Computed values

[BLYP+SOC] AlB2-type CrB₂ (P6/mmm): electronic density of states near the Fermi level (within about 0.2 eV) = 0.863 states/eV per atom, maximum local spin moment = 0.810 Bohr magnetons, largest magnitude of the atomic orbital moment μ_L = 0.014 Bohr magnetons; vs observed: ordered moment 0.5 μB (hexagonal C32 (AlB2-type), single crystal, for Cr, neutron scattering)
[LDA] delafossite CoPdO₂ (R3̄m), +0.75% uniaxial strain parallel to [11̄00]: electronic density of states near the Fermi level (within about 0.2 eV) = 0.169 states/eV per atom, mean carrier speed at the Fermi energy = 5.104 10⁵ m/s
[HSE06] intermetallic Ti₄IrZn₃ (P4/mmm), in the unit cell of Sc₄IrZn₃: electronic density of states near the Fermi level (within about 0.2 eV) = 0.624 states/eV per atom
[optB86b-vdW] Ca2FeO3 (Immm): electronic density of states near the Fermi level (within about 0.2 eV) = 0.510 states/eV per atom, spin polarization near the Fermi level = -71.48 %
[r²SCAN+rVV10] zirconium silver silicide Zr₂AgSi (P4/mmm), in the unit cell of Zr₂AgAl: electronic density of states near the Fermi level (within about 0.2 eV) = 0.764 states/eV per atom, mean carrier speed at the Fermi energy = 3.762 10⁵ m/s
[PBEsol] magnesium rhodium silicide MgRhSi₂ (Cmcm), (010)-oriented surface, 4.5 Å thick layer: electronic density of states near the Fermi level (within about 0.2 eV) = 0.741 states/eV per atom
[LDA] intermetallic TaRuCuPt (Pmmm): electronic density of states near the Fermi level (within about 0.2 eV) = 0.193 states/eV per atom, mean carrier speed at the Fermi energy = 4.988 10⁵ m/s
[r2SCAN] magnesium platinum arsenide MgPtAs (F4̄3m), (110)-oriented surface, 10.7 Å thick layer: electronic density of states near the Fermi level (within about 0.2 eV) = 0.346 states/eV per atom